Crystal; Space group; Case; Method; Remark; Result; experiment
SmFeSb3; Pbcm; -; r2SCAN meta-GGA; -; electronic DOS at the Fermi energy 0.38 per eV per atom; -
CsLiFe2Cl6; P1; -; r2SCAN+U+rVV10; -; "Cs 5p electron count per atom (filled states) 6.0; normalized first moment of the occupied Cs 5p projected density of states about the VBM -7.01 eV; Fe 3d electron count per atom (filled states) 6.2; normalized first moment of the occupied Fe 3d projected density of states about the VBM -3.59 eV; Cl 3p electron count per atom (filled states) 5.7; normalized first moment of the occupied Cl 3p projected density of states about the VBM -2.53 eV"; -
delafossite silver indium oxide; R-3m; -; r2SCAN meta-GGA; -; bulk modulus B0 127 GPa; -
C14H10Br2CoN2S2; P2/c; -; r2SCAN+rVV10; -; "principal component of the electric field gradient at the nitrogen site -4.72 ×10²¹ V/m²; electric field gradient asymmetry η at the nitrogen nucleus 0.39; N NQCC (absolute value) 2.33 MHz; highest-frequency N NQR line 1.98 MHz; principal component of the electric field gradient at the cobalt site 6.86 ×10²¹ V/m²; electric field gradient asymmetry η at the cobalt nucleus 0.51"; -
In8P7As; P3m1; -; PET-OMat-S (machine-learned potential); -; "lowest optical-branch frequency at the BZ center (negative for an imaginary mode) 25.86 cm^-1; κl,avg (300 K) 31.89 W/(m·K); κph(300 K) perpendicular to the c axis 35.40 W/(m·K); c-axis lattice thermal conductivity at 300 K 24.85 W/(m·K); isotopically pure lattice thermal conductivity κ_pure at 300 K, averaged over x, y and z 32.00 W/(m·K)"; -
Sc2Te3 (scandium(III) telluride); R-3; -; HSE06 with spin–orbit coupling; -; "intrinsic S at 300 K 480 μV/K; intrinsic S at 600 K 264 μV/K; intrinsic S at 900 K 195 μV/K"; -
MnInIBr2; P21/m; -; r2SCAN+U+rVV10; -; "principal component of the electric field gradient at the manganese site -0.41 ×10²¹ V/m²; electric field gradient asymmetry η at the manganese nucleus 0.97; Mn NQCC (absolute value) 3.29 MHz; highest-frequency Mn NQR line 0.875 MHz; principal component of the electric field gradient at the indium site 2.78 ×10²¹ V/m²; electric field gradient asymmetry η at the indium nucleus 0.76"; -
cubic Laves phase HoRh2; -; -; r2SCAN+D4; -; cell volume per atom 17.1 Å³ per atom; volume = 17.06 Å³/atom (diffraction)
Hf2PtGe2; C2/m; (010) facet, 8.1 Å film; r2SCAN meta-GGA; -; DOS near EF (about ±0.2 eV) 0.638 states/eV per atom; -
SrCaBiF2; I4mm; -; r2SCAN meta-GGA; -; "strontium 4d density of states at the Fermi energy per eV per strontium atom 0.067; calcium 3d density of states at the Fermi energy per eV per calcium atom 0.061; bismuth 6s density of states at the Fermi energy per eV per bismuth atom 0.014; bismuth 6p density of states at the Fermi energy per eV per bismuth atom 0.48; fluorine 2p density of states at the Fermi energy per eV per fluorine atom 0.002"; -
AgIn3Sb3; I4mm; at 1.5 GPa; DFT (PBEsol); -; volumetric strain -2.490 %; -
NaMg2AlS4; I-42m; +2.4% biaxial strain in the (100) plane; AM05; -; theoretical electronic band gap 3.18 eV; -
InAl4AsSb4; R3m; -; r2SCAN meta-GGA; without LO-TO splitting; ω_max(Γ) 354 cm^-1; -
HfO2 (hafnium oxide); Pca21; Mn_i; r2SCAN with HSE06 band edges; further charges may be stable; "(+/0) defect level above the top of the valence band 4.28 eV; donor ionization energy (+/0) 1.80 eV; acceptor ionization energy (0/-) 4.42 eV; (0/-) defect level below the bottom of the conduction band 1.67 eV; (-/2-) defect level above the top of the valence band 5.31 eV; (-/2-) defect level below the bottom of the conduction band 0.77 eV"; -
NaHf2(AsO4)3; R-3c; -; r2SCAN meta-GGA; -; "Hf 5d electron count per atom (filled states) 1.7; normalized first moment of the occupied Hf 5d projected density of states about the VBM -3.39 eV; As 4s electron count per atom (filled states) 0.5; normalized first moment of the occupied As 4s projected density of states about the VBM -8.38 eV; As 4p electron count per atom (filled states) 1.1; normalized first moment of the occupied As 4p projected density of states about the VBM -4.68 eV"; -
In3BiSb4O12; P1; -; r2SCAN+D4; -; effective mass of electrons 1.21 m₀; -
Ga4Sb3As; I-42m; hole-type charge carriers; HSE06 with spin–orbit coupling; -; "peak thermoelectric power factor per relaxation time at 300 K 4.4 ×10¹⁰ W/(m K² s); peak thermoelectric power factor per relaxation time at 600 K 16 ×10¹⁰ W/(m K² s); peak thermoelectric power factor per relaxation time at 900 K 35 ×10¹⁰ W/(m K² s)"; -
ScZrRu2; Fm-3m; -; DFT (PBEsol); -; "electron-phonon coupling parameter 0.128; electronic mean free path ℓ at 300 K 28.90 nm"; -
I4/mcm CuAl2(110) on R-3m GaGeTe(0001); -; -; r2SCAN+rVV10; this method failed a lab check: work of separation; work per unit area to separate the interface into two free surfaces 0.39 J/m²; -
half-Heusler HoNiSb; -; -; HSE06 hybrid DFT; 4f levels left out; theoretical electronic band gap 0.44 eV; band gap = 0.15 eV (thermal activation gap)
Ta2NiSe7; C2/m; -; r2SCAN+rVV10; -; "density 7.48 g/cm^3; E_compound − E_competing phases 10 meV per atom; cohesive energy Ec 4.75 eV per atom; total density of states (TDOS) at EF 0.12 per eV per atom"; -
CdIn2SnO6; R3; +1.5% uniaxial strain along [1-100]; MS1; -; theoretical smallest direct gap 1.399 eV; -
Sc2HfN2; Immm; -; r2SCAN meta-GGA; -; "DOS near EF (about ±0.2 eV) 0.485 states/eV per atom; ħω_p (directional average) 4.166 eV; directionally averaged resistivity–mean free path product 13.08 10⁻¹⁶ Ω m²"; -
Mg3Al3B10O; R3m; spin-orbit: if heavy; phonons alone in r2SCAN, at 300 K; -; "phonon-limited electrical resistivity at 300 K (r2SCAN, including any spin-orbit correction) 4.18 micro-ohm cm; electronic mean free path ℓ at T = 300 K from r²SCAN, with any spin–orbit coupling correction included 65.1 nm"; -